Simulation summary

WP2(111)/RbLaS2(0001) was studied in r2SCAN+rVV10, where its shortest distance across equals 3.45 Å and its interface dipole equals 2.22 eV. Ba3Sc2ZrO9 (P-3m1) was studied in r2SCAN meta-GGA (remark: metallic, and in good metals electrons carry most of the heat), where its bulk over shear modulus equals 1.98, its longitudinal sound speed equals 6.42 km/s, its transverse sound speed equals 3.53 km/s, its mean sound speed equals 3.93 km/s, its Debye temperature equals 478 K and its minimum lattice thermal conductivity equals 1.2 W/(m K). Ba6AuIn7O16 (I-42d) was studied in r2SCAN meta-GGA, where its density equals 5.27 g/cm³, its energy above competing phases equals 91 meV/atom and its cohesive energy equals 4.69 eV/atom. Within HSE06 + SOC, free holes in Ba3Sr4O7 (Immm, No. 71) is found to have a Seebeck coefficient at 600 K (doping 1e+18 per cm³) of 750 μV/K, a Seebeck coefficient at 600 K (doping 1e+19 per cm³) of 552 μV/K, a Seebeck coefficient at 600 K (doping 1e+20 per cm³) of 359 μV/K and a Seebeck coefficient at 600 K (doping 1e+21 per cm³) of 191 μV/K. K16TiSi7Se8S16 (Cm) was studied in HSE06 hybrid DFT, where its theoretical band gap equals 2.96 eV. Within r2SCAN meta-GGA, Ta2Nb8Rh (C2/m, No. 12) is found to have a plasma frequency of 4.88 eV, a rms Fermi velocity of 4.07 ×10⁵ m/s, a resistivity times mean free path of 9.15 ×10⁻¹⁶ Ω m², a lowest plasma frequency of 4.54 eV, a highest plasma frequency of 5.31 eV and a resistivity times mean free path along best axis of 7.90 ×10⁻¹⁶ Ω m². Within r2SCAN+rVV10, CaAu2GeSe2S2 (C2) (remark: elastically unstable) is found to have an elastic constant (C44) of -1.2 GPa, an elastic constant (C55) of 13.9 GPa, an elastic constant (C66) of -1.0 GPa, an elastic constant (C15) of -12.4 GPa, an elastic constant (C25) of 1.4 GPa and an elastic constant (C35) of -9.4 GPa. P63/m Ba4Ta2O9(10-10) on R-3m CuAlO2(01-12) was studied in r2SCAN+rVV10 with HSE06 band edges, where its valence offset (film less substrate) equals -0.77 eV and its conduction offset (film less substrate) equals 1.34 eV. Within r2SCAN+rVV10, I4/m Ti5Te4(110) on R-3c Ga2O3(01-12) (remark: this method failed a lab check: work of separation) is found to have a work of separation of 0.96 J/m². Within r2SCAN+rVV10 with HSE06 band edges, the WSTe/WSeS vdW heterojunction (remark: this method failed a lab check: barrier for holes) is found to have a hole barrier from the lower sheet into the upper of -1.220 eV. Within HSE06 hybrid DFT, C12H20Ca2CuN6O22 (P-1, No. 2) is found to have a theoretical band gap of 3.94 eV. CaGaB3O7 (Cmme, No. 67) was studied in r2SCAN meta-GGA, where its rms displacement along one axis at 298 K (Ca) equals 0.091 Å, its rms displacement along one axis at 298 K (Ga) equals 0.058 Å, its rms displacement along one axis at 298 K (B) equals 0.060 Å and its rms displacement along one axis at 298 K (O) equals 0.064 Å. Within r2SCAN meta-GGA, the Ti2GaAl(221) surface (P4/mmm, No. 123) is found to have a work function of 4.03 eV. Measurements on BaTiO3 (phase not stated) find an electron mass of 10 m_e (smallest effective mass, slightly oxygen-deficient). BaTiO3 (C2/c) was studied in r2SCAN meta-GGA, where its mean electron mass equals 8.60 electron masses. BaMnRuO6 (P312, No. 149) was studied in r2SCAN+U, where its electron density of states mass equals 1.9 m_e, its effective density of conduction states at 300 K equals 6.4e+19 per cm³, its distance to the next conduction band of its spin equals 2.63 eV, its distance to the conduction bottom of the other spin equals 0.61 eV, its hole mass equals 1.0 m_e and its hole density of states mass equals 1.2 m_e. Rb5Np2F12 (C2/m) was studied in HSE06 hybrid DFT, where its theoretical least direct gap equals 0.30 eV. Within HSE06 hybrid DFT, a missing Te atom (V_Te) in MgHg2Te3 (Cc, No. 9) (Wyckoff position 4a (0.37, 0.08, 0.13)) (remark: further charges may be stable) is found to have a transition level above valence band (+2/0) of 0.72 eV and a transition level below conduction band (+2/0) of 0.34 eV. Y3Mg3Cu2Au (P-62m, No. 189) was studied in r2SCAN meta-GGA, where its interband ε2 (0.5 eV) equals 94, its interband ε2 (0.75 eV) equals 45, its interband ε2 (1 eV) equals 26, its interband ε2 (1.25 eV) equals 21, its interband ε2 (1.5 eV) equals 22 and its interband ε2 (2 eV) equals 18. AgPb2Zn2GaW2O12 (Ibca, No. 73) was studied in r2SCAN+U, where its shear modulus equals 49 GPa and its Young's modulus equals 129 GPa. Within PET-MAD-S 1.6+D3(BJ) (machine-learned potential), a free-standing 2D crystal of HfNAt (Pmmn, No. 59) (N = 2 layers) is found to have a cleavage energy of 0.36 J/m². Within r2SCAN+rVV10 with HSE06 band edges, Os(0001) on Si2N2O(010) is found to have an electron barrier of 4.21 eV. Ag2Zn3Ga2 (C2/m) was studied in r2SCAN meta-GGA, where its colour CIELAB (L*) equals 92, its colour CIELAB (a*) equals 0.00, its colour CIELAB (b*) equals 2 and its colour CIELAB (C*) equals 2. Within MS0, SrZnOS (P63mc, No. 186) is found to have a theoretical smallest direct gap of 3.136 eV. Within r2SCAN with HSE06 band edges, Sn-site Al (Al_Sn) in inverse spinel Zn2SnO4 (Imma, No. 74) (growth conditions giving the lowest defect formation energy) (remark: further charges may be stable) is found to have a formation energy with Fermi level at valence band top (charge -1) of 2.53 eV. In experiments on GaSe (P63mc), the band gap is 3.5 eV (film, 1 layer, 77 K, scanning tunnelling spectroscopy) and the band gap is 2.3 eV (film, 3 layers, 77 K, scanning tunnelling spectroscopy). Within HSE06 hybrid DFT, δ-GaSe (P63mc, No. 186) is found to have a theoretical least direct gap of 1.86 eV and a theoretical band gap with spin-orbit coupling of 1.84 eV. AgScF4 (P21/c) was studied in r2SCAN meta-GGA, where its electron density of states mass equals 0.65 m_e, its effective density of conduction states at 300 K equals 1.3e+19 per cm³, its distance to the next conduction band equals 1.06 eV, its hole mass equals 4.4 m_e, its hole density of states mass equals 3.8 m_e and its effective density of valence states at 300 K equals 1.9e+20 per cm³. Within r2SCAN meta-GGA, Ag4Au3Sn (Immm, No. 71) is found to have a volume of 18.2 Å³ per atom. Within r2SCAN+rVV10, Ca2SnSb4 (P-4m2, No. 115) is found to have a wavelength (dip in reflectance) of 580 nm and a reflectance (dip in reflectance) of 36 %. Within r2SCAN shifted to the HSE06 gap, CaNiOTe (P21/m, No. 11) is found to have a refractive index at long wavelengths of 3.53, an electronic permittivity of 12.4, a refractive index at 589 nm of 3.93, a birefringence at long wavelengths of 1.375, a birefringence at 589 nm of 0.924 and an onset of direct absorption at 1 per μm of 1.54 eV. In experiments on unstrained RbCaH3 (Pm-3m), the volume is 18.80 Å³/atom (diffraction). Within r2SCAN meta-GGA, perovskite RbCaH3 (+1.6% equibiaxial strain in (001)) is found to have a volume of 18.9 Å³ per atom. SnFeH (Pmma, No. 51) was studied in DFT (PBEsol), where its bulk modulus equals 120 GPa. La2YPt3Ge4 (P-4m2, No. 115) was studied in r2SCAN meta-GGA, where its states at the Fermi level per eV per atom of its element (La 5d) equals 0.34, its states at the Fermi level per eV per atom of its element (La 4f) equals 0.080, its states at the Fermi level per eV per atom of its element (Y 4d) equals 0.43, its states at the Fermi level per eV per atom of its element (Pt 5d) equals 0.24, its states at the Fermi level per eV per atom of its element (Ge 4s) equals 0.057 and its states at the Fermi level per eV per atom of its element (Ge 4p) equals 0.28.